DFT results

(10-3) monoclinic Ti3VMo surface in #11 by r2SCAN meta-GGA → work function 4.32 eV
rhombohedral SnGe7Te8 in #160 by r²SCAN+rVV10 → shear modulus 26.7 GPa, Young's modulus 64.2 GPa, Poisson ratio 0.20, density 6.13 g/cm³, hydrostatic bulk modulus 32.6 GPa, universal anisotropy index 2.7
Co3W(PO4)6 in P1 by r²SCAN+U → net spin moment (with spin-orbit coupling) 6.99 μB per formula unit
Li8Ce7Ge10 in Cmmm by r2SCAN meta-GGA → mean Bader charge (Li) 0.84 e, mean Bader charge (Ce) 1.39 e, mean Bader charge (Ge) -1.64 e
orthorhombic NiTiTe2 in #53 by r²SCAN+rVV10 → layer thickness between outermost nuclei 4.55 Å, layer spacing in the crystal 7.28 Å, shortest contact between layers 3.96 Å
RuSbS in P21/c by full matrix elements in PBEsol, on HSE06's bands → electron mobility from full matrix elements 19 cm²/(V s), hole mobility from full matrix elements 170 cm²/(V s)
orthorhombic NbPd6Cu5 in #65 by r2SCAN meta-GGA → nearest neighbours (Pd–Cu) 2.62 Å, nearest neighbours (Nb–Pd) 2.65 Å
melt-quenched amorphous Se0.74Si0.2Sb0.06 by r²SCAN+rVV10 (remark: a learned potential made the glass) → density 3.783 g/cm³, Young's modulus 11.638 GPa, mean coordination 2.480, mean bond length 2.360 Å, formation energy -0.253 eV/atom
trigonal InGa2F9 in #150 by HSE06 hybrid DFT → calculated band gap 6.91 eV
monoclinic Li4RhZrO6 in #5 by r²SCAN shifted to the HSE06 gap → calculated onset above band gap 0.04 eV, onset of direct absorption at 10 per μm 1.91 eV, direct absorption at 589 nm 29 per μm, efficiency of an ideal solar cell 0.5 μm thick by direct absorption 18.2 %
rhombohedral Cd7S2Te5 in #160, neutral missing Cd atom (v_Cd) (site 3 of 7), 42-atom cell, from the pure elements by DFT (PBEsol) → formation energy 2.22 eV
orthorhombic LaYSc2 in #65 by r2SCAN meta-GGA → permittivity at 633 nm (ε1) -7.4, permittivity at 633 nm (ε2) 19
(0001) hexagonal Ti2CAs surface in #194 by r2SCAN meta-GGA → surface energy 1.63 J/m2
triclinic C6H12N2O4 in #2 by rVV10 → volume 8.0 Å³/atom [experiment: volume 8.17 Å³/atom (120 K, diffraction)]
monoclinic Sr3Pd3Ga in #12 by r2SCAN meta-GGA → field gradient Vzz (Ga) 3.09 ×10²¹ V/m², field gradient's asymmetry (Ga) 0.25, quadrupole coupling size (Ga) 12.8 MHz, highest NQR line (Ga) 6.46 MHz
tetragonal USbBi in #129 by r2SCAN meta-GGA → magnetic moment 0.00 μB/atom
trigonal sodium hexachloromolybdate(III) in #163 by r²SCAN+U+rVV10 → calculated least direct gap 3.90 eV
orthorhombic Mn2Co2GeSi in #26 by r2SCAN meta-GGA → resistivity times mean free path along worst axis 45.4 ×10⁻¹⁶ Ω m², spin polarisation of current 98 %
rhombohedral GeSb3Se6 in #146 by r²SCAN+rVV10 → states at the Fermi level 0.30 per eV per atom
AlSiS in R-3m by r²SCAN+rVV10 → mean phonon frequency (Al) 296 cm-1, mean phonon frequency (Si) 344 cm-1, mean phonon frequency (S) 246 cm-1
Sc5Cu12Al12 in I-43m by DFT (PBEsol) → calculated band gap 0.00 eV
rhombohedral Mn3VCl8 in #166 by r²SCAN+U+rVV10 → magnetic moment 0.00 μB/atom
LaIrSiP in P4/nmm by r2SCAN meta-GGA → unscreened plasma energy of free electrons 3.33 eV, lowest plasmon 16.38 eV, sunlight absorbed by an opaque piece 61 %, daylight through a 10 nm film 33 %, width of hyperbolic range 0.00 eV, mean interband ε2 from 800 to 2500 nm 5.3
YMg3Ag2 in C2/m by r2SCAN meta-GGA → states at the Fermi level 0.57 per eV per atom
ZrCl4 in Pca21 by r²SCAN+rVV10 → bulk modulus 13 GPa
trigonal In4Al2P3As3 in #156, at 4 GPa by r2SCAN meta-GGA → lattice constant a 4.071 Å, lattice constant c 19.99 Å, density 4.809 g/cm³, mean distance to the nearest neighbour 2.448 Å, mean distance from the Al site to its 4 nearest neighbours 2.418 Å
orthorhombic fluorine in #64 by r²SCAN+rVV10 → formation energy -0.09 eV/atom
orthorhombic BaZn(TeO3)Cl2 in #62 by r2SCAN meta-GGA → electron density of states mass 5.9 m_e, effective density of conduction states at 300 K 3.6e+20 per cm³, distance to the next conduction band 0.00 eV, hole mass 9.5 m_e, hole density of states mass 5.5 m_e, effective density of valence states at 300 K 3.2e+20 per cm³
orthorhombic Ti5Co6Ni in #71 by r2SCAN meta-GGA → magnetisation 0.42 T, spin polarisation at Fermi level 25 %
tetragonal Re2OsGeAs6 in #139 by HSE06 hybrid DFT → calculated band gap 0.00 eV
TaNbCN in P-6m2 by SevenNet-0 (machine-learned potential) → elastic constant C44 88.45 GPa, Poisson's ratio (Hill average) 0.311, longitudinal speed of sound in a polycrystal 6.357 km/s, transverse speed of sound in a polycrystal 3.328 km/s, elastic Debye temperature 492.1 K
tetragonal BaRhGa3 in #107 by MACE-MPA-0 (machine-learned potential) → formation energy -0.51 eV/atom